{"formula": "stannite CZGeSe", "sg": "I-42m", "case": "strained +5.4% in shear between [001] and [100]", "xc": "r2SCAN", "lowest zone-center optical phonon frequency (negative if imaginary) [cm-1]": 61.42}
{"formula": "Zn3AuMg2", "sg": "R-3m", "xc": "HSE06", "lowest zone-center optical phonon frequency (negative if imaginary) [cm-1]": 48.96}
{"formula": "TaLaN2O", "sg": "Ima2", "xc": "MACE-MPA-0 (machine-learned potential)", "lowest zone-center optical phonon frequency (negative if imaginary) [cm-1]": 64.58}
{"formula": "spinel magnesium orthogermanate", "case": "under biaxial strain of +2% in the (001) plane, other dimensions fixed", "xc": "PBEsol", "lowest zone-center optical phonon frequency (negative if imaginary) [cm-1]": 182.9, "orientationally averaged electronic relative permittivity εr,∞": 3.501, "zero-frequency electronic refractive index (directional average)": 1.871, "double refraction (ne − no)": -0.011, "lab value": "unstrained Mg2GeO4 (Fd-3m): refractive index 1.769 (powder, at 589 nm, grain immersion in white light)"}
{"formula": "Nb5Ni", "sg": "Cmmm", "xc": "r2SCAN", "lowest zone-center optical phonon frequency (negative if imaginary) [cm-1]": 92.82}
{"formula": "PtRu3", "sg": "Pm-3m", "case": "using the Fe3Pt cell parameters", "xc": "MACE-MPA-0 (machine-learned potential)", "lowest zone-center optical phonon frequency (negative if imaginary) [cm-1]": 158.6}
{"formula": "B4P3N", "sg": "Imm2", "xc": "r²SCAN+rVV10", "lowest zone-center optical phonon frequency (negative if imaginary) [cm-1]": 19.64}
{"formula": "NbZr2TiN4", "sg": "Pmm2", "xc": "PET-OMat-S (machine-learned potential)", "lowest zone-center optical phonon frequency (negative if imaginary) [cm-1]": 82.23}
{"formula": "Cu2SnS3", "sg": "Imm2", "case": "-2% biaxial strain in the (001) plane", "xc": "MACE-MPA-0 (machine-learned potential)", "lowest zone-center optical phonon frequency (negative if imaginary) [cm-1]": 66.28}
{"formula": "InSc2YN", "sg": "P4/mmm", "xc": "HSE12", "lowest zone-center optical phonon frequency (negative if imaginary) [cm-1]": 115.0}
{"formula": "BaZnGa", "sg": "P63/mmc", "xc": "PBEsol", "lowest zone-center optical phonon frequency (negative if imaginary) [cm-1]": 53.83, "ab-plane electron-phonon resistivity at 300 K [μΩ cm]": 35.24, "phonon-limited electrical resistivity ρc at 300 K [μΩ cm]": 105.9, "electron-phonon mass enhancement parameter λ": 0.681, "electronic mean free path at T = 300 K [nm]": 3.351}
{"formula": "CuBiO4", "sg": "Cmmm", "case": "+1% (001) biaxial strain", "xc": "HSE06", "lowest zone-center optical phonon frequency (negative if imaginary) [cm-1]": -451.2}
{"formula": "Al5CoLa", "sg": "P4/mmm", "case": "P = 4.5 GPa", "xc": "r2SCAN", "lowest zone-center optical phonon frequency (negative if imaginary) [cm-1]": 152.5}
{"formula": "SnAg5", "sg": "P-62m", "case": "under biaxial strain of +2% in the (0001) plane, other dimensions fixed", "xc": "PBEsol", "lowest zone-center optical phonon frequency (negative if imaginary) [cm-1]": 65.16}
{"formula": "PbBi2TiO6", "sg": "R3", "case": "on the lattice of PbBi2ZrO6", "xc": "PBEsol", "lowest zone-center optical phonon frequency (negative if imaginary) [cm-1]": 67.32}
{"formula": "Pb4Ta2O9", "sg": "P63/m", "xc": "HSE06", "lowest zone-center optical phonon frequency (negative if imaginary) [cm-1]": -41.53}
{"formula": "Ag2AlBS4", "sg": "I-4", "case": "+1.5% biaxial strain in the (001) plane", "xc": "PBEsol", "lowest zone-center optical phonon frequency (negative if imaginary) [cm-1]": 33.65, "orientationally averaged electronic relative permittivity εr,∞": 7.018, "zero-frequency electronic refractive index (directional average)": 2.649, "double refraction (ne − no)": -0.129}
{"formula": "InTaTiC", "sg": "P-6m2", "xc": "PET-OMAD-S (machine-learned potential)", "lowest zone-center optical phonon frequency (negative if imaginary) [cm-1]": 58.29}
{"formula": "WZnAl2", "sg": "I4/mmm", "xc": "MACE-MPA-0 (machine-learned potential)", "lowest zone-center optical phonon frequency (negative if imaginary) [cm-1]": 107.8}
{"formula": "ZnAgCuSiSTe3", "sg": "P1", "case": "+0.8% (001) biaxial strain", "xc": "PBEsol", "lowest zone-center optical phonon frequency (negative if imaginary) [cm-1]": 41.44}
{"formula": "HfBa4Ge3O12", "sg": "P4/mmm", "xc": "r2SCAN", "lowest zone-center optical phonon frequency (negative if imaginary) [cm-1]": 61.52, "orientationally averaged electronic relative permittivity εr,∞": 4.611, "zero-frequency electronic refractive index (directional average)": 2.147}
{"formula": "magnesium telluride (MgTe)", "sg": "R-3m", "case": "uniaxial strain ∥ [11-20]: +1%", "xc": "HSE06+D3", "lowest zone-center optical phonon frequency (negative if imaginary) [cm-1]": 61.13}
{"formula": "AgFe3Ti8", "sg": "P4/mmm", "xc": "PET-OMat-S (machine-learned potential)", "lowest zone-center optical phonon frequency (negative if imaginary) [cm-1]": 48.20}
{"formula": "SnTaV2", "sg": "Cmcm", "case": "-0.75% (001) biaxial strain", "xc": "HSE06", "lowest zone-center optical phonon frequency (negative if imaginary) [cm-1]": 65.29}
{"formula": "Tl2MgCaCl6", "sg": "R-3", "xc": "MACE-MPA-0 (machine-learned potential)", "lowest zone-center optical phonon frequency (negative if imaginary) [cm-1]": 10.49}
{"formula": "Si3Ge2Sn", "sg": "I-4m2", "xc": "PET-MAD-S 1.6 (machine-learned potential)", "lowest zone-center optical phonon frequency (negative if imaginary) [cm-1]": 72.65, "average κL at 300 K [W/m-K]": 26.46, "κL (⊥ c, 300 K) [W/m-K]": 31.38, "lattice thermal conductivity (κxx + κyy + κzz)/3 at 300 K with one isotope per element [W/m-K]": 29.24}
{"formula": "SnAgLi2", "sg": "F-43m", "xc": "r2SCAN", "lowest zone-center optical phonon frequency (negative if imaginary) [cm-1]": 121.5, "electron-phonon mass enhancement parameter λ": 0.359, "electronic mean free path at T = 300 K [nm]": 14.00}
{"formula": "SbRh3", "sg": "Pm-3m", "xc": "r2SCAN", "lowest zone-center optical phonon frequency (negative if imaginary) [cm-1]": 116.8}
{"formula": "GaZnCa", "sg": "P6_3/mmc", "xc": "HSE06", "lowest zone-center optical phonon frequency (negative if imaginary) [cm-1]": 33.07}
{"formula": "Hf2MoIn", "sg": "P4/mmm", "case": "at 4 GPa", "xc": "WC", "lowest zone-center optical phonon frequency (negative if imaginary) [cm-1]": 94.70}
{"formula": "KCdIrH6", "sg": "F-43m", "xc": "BLYP+D3(BJ)+SOC", "lowest zone-center optical phonon frequency (negative if imaginary) [cm-1]": 40.51}
{"formula": "Ga2AgLiS4", "sg": "I-42m", "xc": "PBEsol", "lowest zone-center optical phonon frequency (negative if imaginary) [cm-1]": 60.11}